Computed values

Crystal; Space group; Case; Method; γ_el [mJ/(mol K²)]; expt.
Ni6AgSb; P-6m2; -; PBEsol+DMFT; 49.312; -
Y3NiAl3Ge2; P-62m; -; PBEsol+DMFT; 9.477; -
NiAl4; I4/mmm; (110) face, 3.9 Å thick film; PBEsol+DMFT; 7.455; -
W2Mo2Co; Cm; (010) surface, 7.8 Å film; PBEsol+DMFT; 30.940; -
VFeIrPt; Pmmm; -; PBEsol+DMFT; 13.156; -
Hf3NbC2N2; Pmm2; -; PBEsol+DMFT; 5.040; -
NbW3S3Se5; P3m1; -; PBEsol+DMFT; 8.10; -
CoNi2; Immm; (001) face, 3.7 Å thick film; PBEsol+DMFT; 122.52; -
Pd5Cd; C2/m; -; PBEsol+DMFT; 14.544; -
PdTe; Cmcm; -; PBEsol+DMFT; 1.950; PdTe (P63/mmc): Sommerfeld coefficient = 6.3 mJ/(mol K²) (below 10 K, from the heat capacity, on a polycrystal)
WPdNi2Ge2; P4mm; -; PBEsol+DMFT; 10.494; -
PdS; P63/mmc; -; PBEsol+DMFT; 2.364; -
TiPd3Zn2; P4/mmm; -; PBEsol+DMFT; 11.628; -
Cu2NiAsS4; I-42m; (100) face, 5.2 Å thick film; PBEsol+DMFT; 8.584; -
ordered TiIn0.5Al0.5; P4/mmm; -; PBEsol+DMFT; 5.788; -
Mo2NbVSe8; Pmm2; -; PBEsol+DMFT; 22.54; -
BaYCo4P4; P4/mmm; (101) surface, 3.5 Å film; PBEsol+DMFT; 66.42; -
Co3Zn; R-3m; (11-20) surface, 5.0 Å film; PBEsol+DMFT; 79.40; -
ordered Zr0.6Ti0.4N; I4/mmm; -; PBEsol+DMFT; 2.174; -
Hf2PdP; Cmcm; -; PBEsol+DMFT; 6.540; -
TiBi; P213; -; PBEsol+DMFT; 4.096; -
Ca2Rh3Pt; R-3m; at a pressure of 7.5 GPa; PBEsol+DMFT; 11.088; -
Mg2Ti4CN; P-3m1; -; PBEsol+DMFT; 16.704; -
Ni4CuAgAl6; C2/m; -; PBEsol+DMFT; 8.50; -
LaPd2; Fd-3m; -; PBEsol+DMFT; 1.905; -
Rh3Ir; P63/mmc; at the lattice parameters of Rh3Co; PBEsol+DMFT; 14.296; -
Sc3RuAg2; P4/mmm; -1% uniaxial strain along [001]; PBEsol+DMFT; 8.568; -
MgTiIrZn; F-43m; -; PBEsol+DMFT; 8.100; -
ZrVSn; P4/nmm; -; PBEsol+DMFT; 5.004; -
Na2ScTiSe4; P2/m; -; PBEsol+DMFT; 41.304; -
ordered MgNi2As1.5P0.5; Amm2; -; PBEsol+DMFT; 5.485; -
Nb5Ni; Cmmm; -; PBEsol+DMFT; 16.470; -